Simulation summary

[r²SCAN] cubic Mn₄N₃ (manganese nitride) [No. 221]: largest local moment = 3.33 μ_B, Js = 0.02 T, absolute spin polarisation at the Fermi level = 17 %, energy gain of the FM state over the most stable alternative spin configuration = -124 meV per magnetic atom
[VASP (PBE-MBD)] GeH₂Br₂: E_lattice = 49.7 kJ mol⁻¹, molar volume = 68.5 cm³/mol, density = 3.42 g/cm^3
[PW91] rhombohedral B₄P₂AsSb [No. 160]: theoretical direct band gap = 1.672 eV
[DD-RSH-CAM] hexagonal disodium peroxide [No. 189]: theoretical Eg = 7.4 eV
[PBEsol] tetragonal CdHg₂S₃ (cadmium mercury sulfide) [No. 119]: wavenumber of the lowest-lying optical phonon at the Brillouin zone centre (negative if imaginary) = 26.17 1/cm
[r²SCAN] orthorhombic Y₂Co₂GeC [No. 71] (remark: the magnetic order is undecided): magnetic moment = 0.0 μB/atom
[PBEsol] Ba2AlTaO6 [Fm-3m] (remark: doubtful): hole effective mass (harmonic mean over directions) = 1.179 m₀
[optB86b-vdW] BiSbSe₂Te, 2D sheet: ionization potential (IP) = 5.8 eV
[PBE+rVV10L] 3R-tantalum(IV) sulfide, 2D sheet, 3 layers: cleaving energy = 0.3 J/m2
[r2SCAN+rVV10] cubic Ag₃AuI₄ (silver gold iodide) [No. 221]: magnetic moment = 0.0 μB/atom
[r²SCAN] trigonal InBN₂ [No. 156]: hole effective mass (harmonic mean over directions) = 0.445 m₀
[PBE] AlB2-type MgB2 [P6/mmm], -1.5% uniaxial strain along [11-20]: N(E) within ~0.2 eV of EF = 0.230 states/eV per atom, mean Fermi velocity ⟨vF⟩ = 8.476 10⁵ m/s, isotropically averaged Drude plasma energy = 7.056 eV, orientation-averaged ρλ product = 9.026 10⁻¹⁶ Ω m², E_strained − E_unstrained = 2.791 meV/atom, stress along the uniaxial loading direction (positive for tension) = -6.229 GPa; vs experiment: unstrained MgB2 (P6/mmm): plasma energy 6.3 eV (in the basal plane, 295 K, ellipsometry and reflectivity)
[HSE06] cubic LiTl₂InF₆ (lithium thallium indium fluoride) [No. 225]: theoretical minimum direct band gap = 5.28 eV, density = 6.97 g/cm^3, signed distance to the hull of all other phases (positive above) = 21 meV/atom
[WC] trigonal AlBAs₂ [No. 156]: theoretical Eg = 0.2 eV
[DD-r2SCANH] rhombohedral calcium titanium oxide [No. 161]: theoretical Eg = 4.9 eV; vs experiment: CaTiO3 (Pnma): band gap 3.4 eV (n-type)
[r²SCAN] cubic Nb-In compound Nb₃In [No. 225]: mean atomic volume = 19 A^3/atom; vs experiment: Nb3In (Pm-3n): volume 18.64 Å³/atom (diffraction)
[SevenNet-l3i5 (machine-learned potential)] orthorhombic CsKS₃ (cesium potassium sulfide) [No. 36]: B0 = 11 GPa
[r²SCAN] monoclinic Gd-Ta-Os compound Gd₂Ta₁₁Os₇ [No. 10]: magnetic moment = 0.7 μB/atom
[r²SCAN] NaAsF4 [P21212]: density = 3.21 g/cm^3, signed distance to the hull of all other phases (positive above) = 11 meV/atom
[r2SCAN+rVV10] monoclinic BiCuPdO₄ (bismuth copper palladium oxide) [No. 15]: mean atomic volume = 12 A^3/atom
[r²SCAN] tetragonal La-Co-In compound La₆Co₁₃In [No. 140]: largest local moment = 1.89 μ_B, Js = 0.63 T, absolute spin polarisation at the Fermi level = 24 %, energy gain of the FM state over the most stable alternative spin configuration = 10 meV per magnetic atom
[r²SCAN] orthorhombic LiSb₃O₄Br₂ [No. 38]: theoretical Eg = 2.0 eV
[r2SCAN+rVV10 with independent particles and HSE06's gap, where absorption reaches 1 per μm] monoclinic BaSrS₄ (barium strontium sulfide) [No. 5], gap: HSE06, wavelength: 589, thickness: 500 (remark: by direct transitions alone, 0.35 eV above the indirect gap): E(α = 1 μm⁻¹) = 2.94 eV
[r²SCAN] Cu7O8 [Immm]: density = 5.21 g/cm^3, signed distance to the hull of all other phases (positive above) = 54 meV/atom, cohesive energy (E_coh) = 3.99 eV atom⁻¹, density of states at the Fermi energy = 0.18 per eV per atom
[VASP (PBEsol with hybrid band edges)] 10^18.5 cm⁻³ Zn-doped GaSb from growth at 400 °C and anion share 0.67: log₁₀ of the free-hole density nh in cm⁻³ = 18.50, acceptor binding energy = 0.0107 eV, log10 of the compensating charge concentration in cm⁻³ = 12.78, μ − μ_sat = -0.499 eV
[PBEsol] CsCl-type SiRu: mean atomic volume = 12 A^3/atom
[PET-OMAD-S (machine-learned potential)] monoclinic Mg₃SbAs [No. 12]: isotropic shear modulus μ (Hill approximation) = 20.42 GPa, Young's modulus (Voigt–Reuss–Hill average) = 53.59 GPa, largest normal-mode wavenumber at the simulation cell's Brillouin-zone center = 312.0 1/cm, ν_VRH = 0.312, polycrystalline P-wave velocity = 4.423 km/s, transverse elastic wave velocity in the polycrystal = 2.312 km/s
[r²SCAN] LaCuAsI [P-3m1]: mean atomic volume = 29 A^3/atom
[r2SCAN+D4] tetragonal holmium oxide chloride [No. 129]: density = 7.33 g/cm^3, signed distance to the hull of all other phases (positive above) = 13 meV/atom
[PBE] trigonal Mn-Cu compound MnCu₂ [No. 164]: theoretical Eg = 0.0 eV
[r²SCAN] hexagonal CuRhO₂ (copper rhodium oxide) [No. 194]: magnetic moment = 0.0 μB/atom
[r2SCAN+rVV10] monoclinic MnSbSe₂I [No. 12]: mean atomic volume = 27 A^3/atom; vs experiment: volume 27.15 Å³/atom (153 K, diffraction)